According to r²SCAN, CaLa5S8 (I-4) has a shear modulus of 33.6 GPa, a Young's modulus of 87.2 GPa, a Poisson ratio of 0.30, a density of 4.94 g/cm³, a hydrostatic bulk modulus of 71.6 GPa and a universal anisotropy index of 0.23. At the r²SCAN level, the Ti-Mn compound Ti2Mn (I4/mmm, #139) shows a shear modulus of 39 GPa. According to r²SCAN, the Ce-Mg-Tl compound CeMgTl (P-62m, #189) has a shear modulus of 36.3 GPa, a Young's modulus of 87.9 GPa, a Poisson ratio of 0.21, a density of 7.32 g/cm³, a hydrostatic bulk modulus of 50.5 GPa and a universal anisotropy index of 0.31. At the r²SCAN level, the Ni-Pt-Cu compound NiPt4Cu3 (I4/mmm, #139) shows a shear modulus of 71.9 GPa, a Young's modulus of 195 GPa, a Poisson ratio of 0.35, a density of 16 g/cm³, a hydrostatic bulk modulus of 218 GPa and a universal anisotropy index of 1.0. According to r²SCAN, La2(CN2)3 (R-3c) has a shear modulus of 13.0 GPa, a Young's modulus of 36.7 GPa, a Poisson ratio of 0.41, a density of 3.10 g/cm³, a hydrostatic bulk modulus of 60.9 GPa and a universal anisotropy index of 3.5. At the r²SCAN level, the La-Pt-Au compound LaPt3Au2 (P6/mmm, #191) shows a shear modulus of 59.3 GPa, a Young's modulus of 159 GPa, a Poisson ratio of 0.34, a density of 15.8 g/cm³, a hydrostatic bulk modulus of 165 GPa and a universal anisotropy index of 0.38. At the r²SCAN level, Sr2MgCu3As4 (strontium magnesium copper arsenide) (P-4m2, #115) shows a shear modulus of 39.2 GPa, a Young's modulus of 99.9 GPa, a Poisson ratio of 0.27, a density of 5.83 g/cm³, a hydrostatic bulk modulus of 73.3 GPa and a universal anisotropy index of 0.24. At the r²SCAN level, the Ca-La-Cu compound Ca2LaCu2 (P4/mbm, #127) shows a shear modulus of 18.1 GPa, a Young's modulus of 46.8 GPa, a Poisson ratio of 0.30, a density of 4.34 g/cm³, a hydrostatic bulk modulus of 37.9 GPa and a universal anisotropy index of 0.17. According to r2SCAN+rVV10, W2N (I41/amd) has a shear modulus of 113 GPa and a Young's modulus of 309 GPa. In experiments on W2N (fcc, Fm-3m), the Young's modulus is 295 GPa (film, 298 K, nanoindentation). At the r²SCAN level, Y3NiGa3Ge2 (yttrium nickel gallium germanide) (P-62m, #189) shows a shear modulus of 49.5 GPa, a Young's modulus of 125 GPa, a Poisson ratio of 0.26, a density of 6.53 g/cm³, a hydrostatic bulk modulus of 87.9 GPa and a universal anisotropy index of 1.1. According to r²SCAN, BeSiAsP (I2_12_12_1, #24) has a shear modulus of 70 GPa and a Young's modulus of 167 GPa. According to r²SCAN, the Ti-Co-Pt compound TiCoPt (Cmcm, #63) has a shear modulus of 76 GPa and a Young's modulus of 200 GPa. At the r²SCAN level, the Sc-Pt-In compound ScPt2In7 (I4/mmm, #139) shows a shear modulus of 35.2 GPa, a Young's modulus of 92.9 GPa, a Poisson ratio of 0.32, a density of 9.29 g/cm³, a hydrostatic bulk modulus of 86.6 GPa and a universal anisotropy index of 0.09. At the r²SCAN level, Ba2La2Si4O13 (P-1, #2) shows a shear modulus of 40.2 GPa, a Young's modulus of 106 GPa, a Poisson ratio of 0.31, a density of 4.89 g/cm³, a hydrostatic bulk modulus of 91.8 GPa and a universal anisotropy index of 0.99. According to r2SCAN+rVV10, Ag2HgSiTeS3 (Cm, #8) has a shear modulus of 15 GPa and a Young's modulus of 42 GPa. At the r2SCAN+D4 level, beta-ZrNCl shows a shear modulus of 23 GPa and a Young's modulus of 60 GPa. According to GGA-PBEsol, the Ti-Co-Ga compound TiCo6Ga (Fm-3m, #225) has a shear modulus of 71 GPa and a Young's modulus of 192 GPa. At the r²SCAN level, the Pt-Ag compound Pt3Ag5 (R-3m, #166) shows a shear modulus of 47.0 GPa, a Young's modulus of 128 GPa, a Poisson ratio of 0.37, a density of 14.3 g/cm³, a hydrostatic bulk modulus of 159 GPa and a universal anisotropy index of 1.2. At the r2SCAN+rVV10 level, YPS4 (P-1) shows a shear modulus of 12.3 GPa, a Young's modulus of 31.2 GPa, a Poisson ratio of 0.27, a density of 2.91 g/cm³, a hydrostatic bulk modulus of 19.5 GPa and a universal anisotropy index of 2.8. At the r²SCAN level, CaF2 (P-62m) shows a shear modulus of 47.1 GPa, a Young's modulus of 122 GPa, a Poisson ratio of 0.29, a density of 3.57 g/cm³, a hydrostatic bulk modulus of 97.9 GPa and a universal anisotropy index of 0.13. Measurements on CaF2 (Fm-3m) find a Young's modulus of 96 GPa. Measurements on CaF2 (cubic, Fm-3m) find a Poisson's ratio of 0.29 (polycrystal, 293 K). Measurements on CaF2 (fluorite, Fm-3m) find a shear modulus of 42.4 GPa (298 K), a density of 3.2 g/cm³ (specific gravity) and a bulk modulus of 86 GPa (equation of state). At the r²SCAN level, the Hf-Zr-Zn compound HfZr5Zn6 (Cmmm, #65) shows a shear modulus of 52.9 GPa, a Young's modulus of 138 GPa, a Poisson ratio of 0.30, a density of 7.80 g/cm³, a hydrostatic bulk modulus of 116 GPa and a universal anisotropy index of 1.3. At the r²SCAN level, stannite CuZn2GaS4 shows a shear modulus of 37 GPa and a Young's modulus of 97 GPa. At the r²SCAN level, ScIrSi (Pnma) shows a shear modulus of 98.2 GPa, a Young's modulus of 249 GPa, a Poisson ratio of 0.27, a density of 9.23 g/cm³, a hydrostatic bulk modulus of 179 GPa and a universal anisotropy index of 0.28. At the r²SCAN level, Co6AlGe (cobalt aluminum germanide) (P4/mmm, #123) shows a shear modulus of 96 GPa and a Young's modulus of 248 GPa. According to r2SCAN+rVV10, Sc2BiTe (scandium bismuth telluride) (R-3m, #166) has a shear modulus of 39 GPa and a Young's modulus of 97 GPa. According to r2SCAN+rVV10, C2H7CeO8S (P-1, #2) has a shear modulus of 20.9 GPa, a Young's modulus of 54.7 GPa, a Poisson ratio of 0.31, a density of 3.03 g/cm³, a hydrostatic bulk modulus of 46.0 GPa and a universal anisotropy index of 1.2. According to r²SCAN, V6IrSi (vanadium iridium silicide) (Pm-3, #200) has a shear modulus of 113 GPa, a Young's modulus of 291 GPa, a Poisson ratio of 0.29, a density of 8.31 g/cm³, a hydrostatic bulk modulus of 230 GPa and a universal anisotropy index of 0.08. At the r²SCAN level, the Mg-Pd-Ag compound Mg2Pd3Ag3 (Pmmm, #47) shows a shear modulus of 48.4 GPa, a Young's modulus of 127 GPa, a Poisson ratio of 0.32, a density of 8.91 g/cm³, a hydrostatic bulk modulus of 116 GPa and a universal anisotropy index of 1.1. According to r²SCAN, SnO2 (C2/m) has a shear modulus of 69 GPa and a Young's modulus of 182 GPa. Experiment gives SnO2 (P42/mnm) a shear modulus of 98 GPa (polycrystal, ultrasonic) and a Young's modulus of 263 GPa (298 K). At the r²SCAN level, SrAgSeF (P4/nmm, #129) shows a shear modulus of 28.7 GPa, a Young's modulus of 74.2 GPa, a Poisson ratio of 0.29, a density of 6.04 g/cm³, a hydrostatic bulk modulus of 58.3 GPa and a universal anisotropy index of 0.35. At the r²SCAN level, TaW2B4 (tantalum tungsten boride) (Immm, #71) shows a shear modulus of 219 GPa, a Young's modulus of 543 GPa, a Poisson ratio of 0.24, a density of 14.3 g/cm³, a hydrostatic bulk modulus of 345 GPa and a universal anisotropy index of 0.19. According to r²SCAN, the Sr-Pd-Ga compound SrPd2Ga3 (Cmcm, #63) has a shear modulus of 25.0 GPa, a Young's modulus of 68.4 GPa, a Poisson ratio of 0.37, a density of 7.35 g/cm³, a hydrostatic bulk modulus of 83.4 GPa and a universal anisotropy index of 2.2.